Computed values

crystal & symmetry & case & lab value & theory & remark & result \\
\hline
Au & Fm-3m & at 2 GPa & Au (Fm-3m) at ambient pressure: volume 16.88 Å³/atom (293 K, diffraction) & PBE+D3 & - & cell volume per atom 17.0 Å³ per atom \\
MgBAsO4 & Pnma & - & - & an optimally tuned hybrid with spin-orbit coupling & - & theoretical E$_{gap}$ 6.81 eV \\
Ca$_{3}$PbS$_{4}$ & Pmmm & - & - & HSE06 hybrid DFT & - & cell volume per atom 24.2 Å³ per atom \\
CuScAsCl & R3m & sheet, 2 layers & - & PBE+D3(BJ) & - & cleavage energy E$_{cl}$ 0.40 J/m² \\
In3As2Sb & P3m1 & - & - & DFT (PBEsol) & - & cell length a 4.411 Å; lattice parameter c 10.81 Å \\
Cs$_{2}$LaAcO$_{4}$ & P$\bar{3}$m1 & - & - & DD-r2SCANH with spin-orbit coupling & - & theoretical E$_{gap}$ 4.99 eV \\
ThOCl & P4/nmm & - & - & r2SCAN, for the best-conducting or the mean polarisation & above a zero of ε1 at 1.70 eV that is too damped to count & lowest plasmon energy for the electric field along the most conductive direction or averaged over directions 14.47 eV \\
face-centered cubic rhodium & - & - & - & DFT (PBE) & - & total magnetic moment per atom 0.00 μB/atom \\
CuPt-ordered InAlP2 & R3m & - & - & r2SCAN+rVV10 & - & total magnetic moment per atom 0.00 μB/atom \\
KI3 & C2/m & - & - & rev-vdW-DF2 & - & volumetric mass density 4.02 g/cm3 \\
wurtzite MgO & P63mc & +3% biaxial strain in the (11-20) plane, other dimensions held & - & MACE-MPA-0 (machine-learned potential) & - & strain energy per atom 16.37 meV per atom; direction-averaged in-plane stress σ$_{ip}$ (positive for tension) 6.657 GPa \\
LiAsF$_{6}$ (lithium hexafluoroarsenate) & Fm$\bar{3}$m & - & - & r2SCAN, of the electrons alone, at long wavelengths & - & index of refraction (n) 1.362; refractive index anisotropy (Δn) 0.000 \\
AlAs (aluminum arsenide) & F$\bar{4}$3m & at the lattice parameters of AlP & unstrained AlAs (cubic, F-43m): band gap 2.16 eV (indirect) & rev-vdW-DF2 & - & theoretical E$_{gap}$ 1.25 eV \\
MnS & Fm-3m & - & C11 143 GPa (NaCl structure), C12 74 GPa (NaCl structure), C44 52 GPa (NaCl structure) & PET-OMat-S (machine-learned potential) & not the ground state & G$_{Hill}$ 51.30 GPa; Young's modulus E in the Hill approximation 120.3 GPa; C11 147.4 GPa; C12 17.99 GPa; C44 43.89 GPa; Hill-averaged Poisson ratio 0.172 \\
Li2AgPb & F-43m & - & - & PBEsol with the coupling to phonons & - & Sommerfeld coefficient 3.62 mJ/(mol K²) \\
CsInCl$_{3}$ & Fm$\bar{3}$m & - & - & rev-vdW-DF2 & - & cell volume per atom 32.9 Å³ per atom \\